DFT results

When SiSn in #8 (at 3 GPa) is calculated with DFT (PBEsol), the V/N is 25.4 Å³ per atom. We ran DFT (r2SCAN) on Nb2Ni3Zn in #69 and found that its V/N is 13.2 Å³ per atom. When K2LiPuBr6 in #14 is calculated with r²SCAN+U, the V/N is 32.2 Å³ per atom. When Ba19In9N9 in #12 is calculated with r²SCAN+rVV10, the V/N is 30.6 Å³ per atom. Experiment gives it a volume of 31.00 Å³/atom (293 K, diffraction). When TiPtAu2 in #123 is calculated with LAK (remark: doubtful: it relaxed to a cell whose proportions differ from the given one's by over 8%), the V/N is 17.6 Å³ per atom. We ran PET-OMat-S (machine-learned potential) on BaSrNb2O6 in #225 (at 10 GPa) and found that its V/N is 13.3 Å³ per atom. When RuAl2 in #63 is calculated with DFT (r2SCAN), the V/N is 13.7 Å³ per atom. We ran DFT (r2SCAN) on CaZr2TeO8 in #65 and found that its V/N is 12.8 Å³ per atom. When Ru3Mo3Ni2 in #99 is calculated with hybrid DFT (HSE06), the V/N is 13.4 Å³ per atom. When Hf2SnS4Se2 in #156 is calculated with rev-vdW-DF2, the V/N is 23.4 Å³ per atom. We ran DFT (PBEsol) on SrBeSbH in #156 and found that its V/N is 18.4 Å³ per atom. When ScSnS3 in P3112 is calculated with DFT (r2SCAN), the V/N is 24.3 Å³ per atom. We ran HSE06+D3 on CsLu7Se11 in #64 and found that its V/N is 27.3 Å³ per atom. Experiment gives it a volume of 28.19 Å³/atom (293 K, diffraction). When Ga2Al2As3Sb in #160 is calculated with GFN1-xTB (tight binding), the V/N is 23.9 Å³ per atom. We ran hybrid DFT (HSE06) on Pb5SnS6 in #12 and found that its V/N is 26.2 Å³ per atom. We ran DFT (r2SCAN) on Mg2LaZn3 in P6/mmm and found that its V/N is 20.3 Å³ per atom. When VI2Br in #12 is calculated with r²SCAN+U+rVV10, the V/N is 33.3 Å³ per atom. We ran DFT (r2SCAN) on FrTl2NbSe4 in #121 and found that its V/N is 35.6 Å³ per atom. When Mg5PdAu2Sn2 in P4/mbm is calculated with DFT (r2SCAN), the V/N is 20.3 Å³ per atom. When ZnGa9Al2 in #123 is calculated with DFT (r2SCAN), the V/N is 17.5 Å³ per atom. When LiNbO3-type FeScO3 is calculated with hybrid DFT (HSE06), the V/N is 10.8 Å³ per atom. We ran DFT (r2SCAN) on LaMg3In4 in #123 and found that its V/N is 24.8 Å³ per atom. When TiWCN in #31 is calculated with PET-OMAD-S (machine-learned potential), the V/N is 9.9 Å³ per atom. When Y2Mg3Ag2 in #12 is calculated with DFT (r2SCAN), the V/N is 23.9 Å³ per atom. When Cd3Zn2Al in #65 is calculated with DFT (PBEsol), the V/N is 18.7 Å³ per atom. We ran hybrid DFT (HSE06) on silver(I) nitrate (AgNO3) in #167 and found that its V/N is 13.9 Å³ per atom. Experiment gives AgNO3 (Pbca) a volume of 12.97 Å³/atom (diffraction). When Ga4Al3P4As3 in #160 is calculated with DFT (PBEsol), the V/N is 21.3 Å³ per atom. When NbMnIrNi in #47 is calculated with r²SCAN+rVV10, the V/N is 13.7 Å³ per atom. We ran rVV10 on ZrW2SSe5 in #156 and found that its V/N is 22.2 Å³ per atom. When akimotoite (magnesium metasilicate) (-1.5% uniaxial strain along [1-100]) is calculated with DFT (r2SCAN), the V/N is 8.7 Å³ per atom. In the lab, unstrained MgSiO3 (R-3) shows a volume of 8.75 Å³/atom (diffraction). When C2ClNO in P-1 (at 1.5 GPa) is calculated with PBEsol+D3(BJ), the V/N is 14.0 Å³ per atom. We ran BLYP on TiRh2 in #65 (+1% biaxial strain in the (001) plane) and found that its V/N is 15.4 Å³ per atom.